Calculated properties

At the DFT (r2SCAN) level, AgZnRuF<sub>6</sub> (silver zinc ruthenium fluoride) in P-31c, trigonal shows an energy above hull of 54 meV/atom, a cohesive energy of 3.69 eV/atom and a density of 5.04 g/cm³.

According to DFT (r2SCAN), TiRuPtGa in I-4m2 has a formation energy of -0.82 eV per atom.

According to DFT (r2SCAN), LiYF<sub>4</sub> (lithium yttrium fluoride) in I4<sub>1</sub>/a, tetragonal (at 600 kelvin) has a lattice thermal conductivity (a) of 2.7 W/(m K), a lattice thermal conductivity (b) of 2.7 W/(m K) and a lattice thermal conductivity (c) of 3.4 W/(m K).

In the lab, Pd2In (Pnma) shows a formation enthalpy of -181.2 kJ/mol (powder, 320 K, liquid-tin solution calorimetry). According to DFT (PBEsol), Pd<sub>2</sub>In intermetallic in Pnma, orthorhombic has a formation energy of -0.54 eV per atom.

According to DFT (r2SCAN), LaY<sub>3</sub>V<sub>4</sub>O<sub>16</sub> (lanthanum yttrium vanadium oxide) in C222, orthorhombic has a strongest Raman line of 379 cm-1, a strongest Raman line percent of area of 24, a strongest Raman line efficiency of 250 ×10⁻⁹ per cm per sr, a total Raman efficiency of 1100 ×10⁻⁹ per cm per sr and a mean electronic permittivity of 3.96.

At the r2SCAN+rVV10 level, melt-quenched amorphous Ti-doped TeO<sub>2</sub> (13 cation % Ti) (remark: a learned potential made the glass) shows a harmonic heat capacity (500 K) of 0.452 J/(g K) and a harmonic heat capacity (600 K) of 0.466 J/(g K).

According to r2SCAN+D3(BJ), the (100) surface plane of NbAu intermetallic in Cmme, orthorhombic (3.6 Å thick film) has a density of states within about 0.2 eV of the Fermi level of 0.660 states/eV per atom.

According to hybrid DFT (HSE06), Ca<sub>2</sub>MgCu<sub>2</sub> intermetallic in Immm, orthorhombic has a bulk modulus of 37 GPa.

According to DFT (r2SCAN), Pr<sub>2</sub>Zn<sub>6</sub>Ge<sub>3</sub> (praseodymium zinc germanide) in P-62m, hexagonal has a colour CIELAB (L*) of 83, a colour CIELAB (a*) of -2, a colour CIELAB (b*) of 0.00 and a colour CIELAB (C*) of 2.

According to HSE06 + SOC, positive charge carriers (holes) in BaCu<sub>2</sub>P<sub>4</sub> (barium copper phosphide) in Fddd, orthorhombic has a Seebeck coefficient at 300 K (doping 1e+18 per cm³) of 0 μV/K, a Seebeck coefficient at 300 K (doping 1e+19 per cm³) of 1 μV/K, a Seebeck coefficient at 300 K (doping 1e+20 per cm³) of 16 μV/K and a Seebeck coefficient at 300 K (doping 1e+21 per cm³) of 34 μV/K.

At the PBEsol+DMFT level, ZrCo<sub>4</sub>Sn intermetallic in F-43m, cubic shows a largest lasting moment of a d shell in the paramagnet of 0.429 μB, a largest instantaneous moment of a d shell of 1.500 μB and a mass enhancement of the quasiparticles of 1.684.

According to r2SCAN+U, Ba<sub>4</sub>LaMn<sub>3</sub>O<sub>12</sub> (barium lanthanum manganese oxide) in R-3m, rhombohedral (at 300 kelvin) has a median free path (heat carriers) of 3.0 nm, a median speed (heat carriers) of 2.1 km/s and a median lifetime (heat carriers) of 1.8 ps.

At the r2SCAN+rVV10 level, C<sub>13</sub>H<sub>8</sub>CuN<sub>7</sub>S in P2<sub>1</sub>/m, monoclinic shows an energy above hull of 315 meV/atom, a cohesive energy of 5.18 eV/atom and a density of 1.89 g/cm³.

At the r2SCAN+rVV10 level, NaNd4N2I7 in Pna21 (remark: 4f levels left out) shows an energy above hull of 0.0 meV/atom, a density of 5.53 g/cm³ and a formation energy with spin-orbit coupling of -1.699 eV/atom.

According to r2SCAN+rVV10, Cd2AsBr in I-42d has an electron density of states mass of 0.11 m_e, an effective density of conduction states at 300 K of 9.3e+17 per cm³, a distance to the next conduction band of 2.07 eV, a hole mass of 1.1 m_e, a hole density of states mass of 3.3 m_e and an effective density of valence states at 300 K of 1.5e+20 per cm³.

At the r2SCAN+rVV10 with HSE06 band edges level, Ir(001) on HfO2(−111) (baddeleyite structure) shows an electron barrier of 2.69 eV.